DFT results

Task: estimate the r2SCAN+rVV10 result for CaPbTi2O5S in Amm2 (at 10 GPa).
Answer: cell volume per atom 13.3 Å³ per atom

Task: estimate the r2SCAN result for hcp Sc in P63/mmc.
Answer: cell volume per atom 25.0 Å³ per atom
Experimentally, it has a volume of 24.81 Å³/atom (diffraction).

Q: What does r2SCAN give for Li5NpO6 in #12?
A: The cell volume per atom is 9.5 Å³ per atom.

Q: What does r2SCAN give for Mg9Se8I2 in #164?
A: The cell volume per atom is 22.7 Å³ per atom.

Q: What does PET-OMat-S (machine-learned potential) give for Ba2ZnN2 in #139?
A: The cell volume per atom is 23.2 Å³ per atom.
Experimentally, it has a volume of 22.51 Å³/atom (diffraction).

Task: estimate the r2SCAN+D4 result for LaAlGeI2 in #160.
Answer: cell volume per atom 33.7 Å³ per atom

Task: estimate the r2SCAN result for NaGaTi2O2 in #164.
Answer: cell volume per atom 12.4 Å³ per atom

Task: estimate the PW91 result for ScGe2TaO6 in #225 (pressure: 16 GPa).
Answer: cell volume per atom 12.0 Å³ per atom